DFT results

| Compound | Space group | Case | Method | Remark | Result | experimental value |
|---|---|---|---|---|---|---|
| Cs2NaVCl6 | Fm-3m | - | r2SCAN+U+rVV10 | - | energy above the convex hull 0.0 meV per atom; volumetric mass density 3.40 g/cm3 | - |
| O-Ti glass (33.3 at.% Ti, balance O) | - | substitutional Ag impurity at the Ti site, site average | HSE06 hybrid DFT | this method missed its lab check; a learned potential made the glass | E_vert(-2→-1) referenced to the valence band maximum 0.64 eV; vertical (Franck–Condon) -2 → -1 transition level below the CBM 3.61 eV; E_vert(-2→-3) referenced to the valence band maximum 3.16 eV; vertical (Franck–Condon) -2 → -3 transition level below the CBM 1.08 eV; E_vert(-3→-2) referenced to the valence band maximum 0.89 eV; vertical (Franck–Condon) -3 → -2 transition level below the CBM 3.35 eV | - |
| copper molybdenum oxide (CuMoO₄) | #2 | - | r2SCAN+U | - | 3d orbital population per Cu atom (occupied states) 9.1; occupied Cu 3d band center relative to the valence band maximum -3.11 eV; 4d orbital population per Mo atom (occupied states) 3.3; occupied Mo 4d band center relative to the valence band maximum -4.21 eV; 2p orbital population per O atom (occupied states) 4.8; occupied O 2p band center relative to the valence band maximum -2.72 eV | - |
| scandium rhodium silicide (ScRh₂Si₃) | #139 | - | r2SCAN meta-GGA | - | mean net atomic charge of Sc from Bader analysis 1.68 e; mean net atomic charge of Rh from Bader analysis -1.57 e; mean net atomic charge of Si from Bader analysis 0.49 e | - |
| L12-ordered CoPt₃ | - | - | DFT-LDA | - | net magnetization 0.63 μB/atom | saturation moment per atom 0.61 μB |
| CoSi2 on Si(110) | - | - | r2SCAN meta-GGA | - | interfacial energy σ 1.08 J/m² | - |
| Mg-Pd-In compound MgPd₂In₄ | #166 | - | r2SCAN meta-GGA | - | absorption cross section per unit volume of a small sphere in water from 400 to 700 nm 19 μm²/μm³; absorption cross section per unit volume of a small sphere in water from 700 to 1350 nm 2.1 μm²/μm³ | - |
| Sr-Ag-Ga-Sn compound SrAg₂GaSn | #5 | - | r2SCAN+D3(BJ)-ATM | - | V/N 23.2 Å³/atom | - |